First-principles data

r2SCAN meta-GGA predicts that CuV2Se4 (copper vanadium selenide) [Fd-3m, cubic] has a quadrupole coupling size (V) of 4.34 MHz, a highest NQR line (V) of 0.923 MHz, a field gradient Vzz (Se) of 3.04 ×10²¹ V/m² and a field gradient's asymmetry (Se) of 0.94.

HSE06 + SOC gives Ag9BS6 [P1, triclinic] a undoped conductivity over relaxation time (best conducting, 900 K) of 0.0077 ×10¹⁸ per Ω m s, a undoped conductivity over relaxation time (second, 900 K) of 0.0066 ×10¹⁸ per Ω m s and a undoped conductivity over relaxation time (third, 900 K) of 0.0060 ×10¹⁸ per Ω m s.

HSE06 with spin-orbit coupling predicts that rock salt sodium fluoride (on the r2SCAN structure) has a calculated least direct gap of 8.61 eV. Experiment gives NaF (Fm-3m) a band gap of 11.5 eV.

r2SCAN+rVV10 gives CaHgZn2Te4 (calcium mercury zinc telluride) [I-42m, tetragonal] a net magnetic moment of 0.0 μB/atom.

r2SCAN meta-GGA gives Li3Sc3TiSe8 (lithium scandium titanium selenide) [R-3m, rhombohedral] a mean Bader basin volume (Li) of 3.9 Å³, a mean Bader basin volume (Sc) of 10.6 Å³, a mean Bader basin volume (Ti) of 9.8 Å³ and a mean Bader basin volume (Se) of 33.7 Å³.

r2SCAN, by a search for non-collinear orders predicts that Ba(O2)3 [C2/c, monoclinic] has a net moment with spins free to turn of 4.00 μB per formula unit.

r2SCAN meta-GGA predicts that Ba2Co2P2N [C2/m, monoclinic] has a resistivity times mean free path along worst axis of 276 ×10⁻¹⁶ Ω m².

r2SCAN meta-GGA predicts that the neutral Ba vacancy in Ba-Ag compound Ba6Ag5 [Immm, orthorhombic] (Ba-rich) has a formation energy of 0.9 eV.